Calculated properties

## Cr2ZrSe5 in C2/m
r2SCAN+rVV10 results
remark: the magnetic order is undecided
largest site-resolved magnetic moment: 2.84 μ_B
magnetization: 0.00 T
E(lowest non-FM order) − E(FM): -15.7 meV per magnetic atom

## Cs5Se2I in I4/mcm
r²SCAN results
atomic volume: 48.6 A^3/atom

## Co47Fe34B19 glass
r²SCAN results
remark: a learned potential made the glass; this method failed its lab check
κph at 300 K: 0.95 W/(m K)

## 2D heterostructure Sb2Te3/GeI2
r2SCAN+rVV10 with HSE06 band edges results
electron barrier from GeI2 into Sb2Te3: -0.843 eV

## Ti3CoPt2 in P4/mmm
r²SCAN results
principal EFG component Vzz at the Co site: 3.44 ×10²¹ V/m²
EFG asymmetry (Co): 0.00
magnitude of the Co quadrupole coupling constant: 35.0 MHz
highest NQR transition frequency for Co: 7.50 MHz

## Zn2In2O5 in R3m
r²SCAN results
average Bader volume of Zn: 11.0 Å³
average Bader volume of In: 12.5 Å³
average Bader volume of O: 13.8 Å³

## Fr3La(AsO4)2 in P-3m1
r²SCAN results
electron occupation of the 4p subshell per arsenic atom: 1.2
occupied As 4p band centre relative to the VBM: -3.95 eV
electron occupation of the 2p subshell per oxygen atom: 5.0
occupied O 2p band centre relative to the VBM: -1.60 eV

## Ni(BrO4)2·6H2O in P-3
r2SCAN+rVV10 results
distance between the nearest hydrogen and oxygen atoms: 0.97 angstrom
distance between the nearest bromine and oxygen atoms: 1.62 angstrom
distance between the nearest nickel and oxygen atoms: 2.05 angstrom

## CsAs2Se3 in Pnma, missing selenium atom (VSe), crystallographic site 8d, x/a = 0.12, y/b = 0.51, z/c = 0.34
r2SCAN+rVV10 with HSE06 band edges results
remark: further charges may be stable
(+1/+2) charge transition level above the VBM: 0.62 eV
(+1/+2) charge transition level below the CBM: 1.45 eV
(0/+1) charge transition level above the VBM: 0.80 eV
(0/+1) charge transition level below the CBM: 1.28 eV
(-2/0) charge transition level above the VBM: 1.59 eV
(-2/0) charge transition level below the CBM: 0.49 eV

## YIn3 in I4/mmm
r²SCAN results
electron-phonon resistivity at 300 K: 20.9 μΩ cm
lab value: YIn3 (Pm-3m): resistivity 8 μΩ cm (single crystal, 295 K, four-wire resistance)

## Ti2CTe in R3m
r²SCAN results
principal EFG component Vzz at the C site: 0.19 ×10²¹ V/m²
EFG asymmetry (C): 0.00
principal EFG component Vzz at the Te site: 3.15 ×10²¹ V/m²
EFG asymmetry (Te): 0.00

## karrooite (MgTi2O5), titanium on the magnesium site (TiMg)
r2SCAN with HSE06 band edges results
remark: further charges may be stable
(+1/+2) charge transition level above the VBM: 3.73 eV
(+1/+2) charge transition level below the CBM: 0.75 eV

## LiLa2Te4 in P2_1/m
r2SCAN+rVV10 results
plasma frequency: 3.25 eV
square root of the mean-square Fermi velocity: 11.4 ×10⁵ m/s
product of resistivity and mean free path: 57.4 ×10⁻¹⁶ Ω m²
lowest Drude plasma frequency: 0.63 eV
largest principal value of ωp: 5.56 eV
ρ × λ (best axis): 20.9 ×10⁻¹⁶ Ω m²

## (10-11) Sc2MnFe3 surface in R-3m
r²SCAN results
specific surface energy: 2.04 J/m^2

## K5Na3Mo4O16 in P1, oxygen interstitial (O_i), in the growth regime where the defect forms most readily
r2SCAN with HSE06 band edges results
formation energy (EF = Eg/2): 1.94 eV

## CaAgSbTe3 in P2_1/m, cobalt substitutional on antimony (CoSb)
r2SCAN+rVV10 with HSE06 band edges results
remark: further charges may be stable
spectral width of the emission at T = 300 K (h⁺ capture, initial q = -2): 0.27 eV

## BaPdInGa in R3m, (11-20) surface, 8.9 Å film
HSE results
remark: doubtful
electronic DOS in a window of about ±0.2 eV centered on the Fermi energy: 0.427 states/eV per atom

## rhombohedral As(0001)/tetragonal ZnSnAs2(101)
r2SCAN+rVV10 results
minimum interfacial distance: 2.47 angstrom
interface dipole: 0.07 eV

## KSnO2 in P-1
HSE results
calculated direct gap Eg^dir: 3.82 eV
calculated SOC-corrected band gap: 3.61 eV

## Ca2ScMn6Si6 in I4/mmm
r²SCAN results
volumetric mass density: 4.11 g/cc

## tetragonal FeNi(101)/rhombohedral Cs2O(0001)
r2SCAN+rVV10 results
remark: this method failed a lab check: work of separation
work of separation (WoS): 0.67 J/m^2

## BaPtSn3 in I4mm
r2SCAN+SOC results
electronic DOS in a window of about ±0.2 eV centered on the Fermi energy: 0.308 states/eV per atom

## RuRh4Ga5 in P4/mmm
r²SCAN results
electronic DOS in a window of about ±0.2 eV centered on the Fermi energy: 0.263 states/eV per atom

## Al2TeSe in R3m
HSE results
calculated energy band gap: 1.72 eV

## D024 ZrPt3 in P63/mmc, (0001) surface
RPBE results
O adsorption energy (RPBE): 0.25 eV
CO adsorption energy (RPBE): -1.25 eV
E_ads(O) − E_ads(CO) (RPBE): 1.50 eV

## Pd7Au3Zn2 in Fmmm
r²SCAN results
Fermi-level density of states g(EF) in the presence of SOC: 0.56 per eV per atom

## Au2MnGeSe4 in I-42m
r²SCAN results
electronic DOS in a window of about ±0.4 eV centered on the Fermi energy: 0.128 states/eV per atom
spin polarization ratio near the Fermi energy: 33.41 %
largest normal-mode wavenumber at the simulation cell's Brillouin-zone center: 246.3 cm⁻¹
largest local magnetic moment (spin contribution): 4.430 μ_B

## Pt5ZnTe in P4/mmm
r²SCAN results
atomic volume: 16.8 A^3/atom

## AgZnGaS3 in C222_1
r²SCAN results
r2SCAN electronic dielectric constant: 6.01

## K3Al(PO4)2 in C2/m
r2SCAN shifted to the HSE06 gap results
direct-transition absorption onset at α = 1 × 10⁴ cm⁻¹: 8.17 eV
calculated absorption onset energy minus bandgap: 1.14 eV
direct-transition absorption onset at α = 10 × 10⁴ cm⁻¹: 9.02 eV
α_direct at λ = 589 nm: 0.00 per μm
ideal PCE at 0.5 μm absorber thickness (direct transitions only): 0.0 %

## (021) CuZnGaS3 surface in C222
r²SCAN results
specific surface energy: 0.59 J/m^2

## (010) Ca2MoO4 surface in Pbca, outermost layer O, subsurface Ca
r2SCAN+U results
sphere-integrated magnetisation of the outermost molybdenum atoms: 0.89 μ_B